- NdCoO3 (Pnma, 20 atoms per cell, 300 K, powder X-ray diffraction): volume of the conventional unit cell (measured) 215 Å³
- Li4GeS4 (Pnma, Z = 4, diffraction): volume of the conventional unit cell (measured) 669 Å³
- ThB6 (cubic, Pm-3m, Z = 1): volume of the conventional unit cell (measured) 70 Å³
- Ni3Bi2S2 (C2/m, Z = 4, diffraction): volume of the conventional unit cell (measured) 512 Å³
- La6Ge3I5 (C2/m, Z = 2, diffraction): volume of the conventional unit cell (measured) 1000 Å³
- BN (cubic, F-43m, 8 atoms per cell, 300 K): volume of the conventional unit cell (measured) 47 Å³
- NiSe (NiAs type, P63/mmc, 4 atoms per cell): volume of the conventional unit cell (measured) 62 Å³
- Tl4PbI6 (Pbam, 22 atoms per cell, diffraction): volume of the conventional unit cell (measured) 866 Å³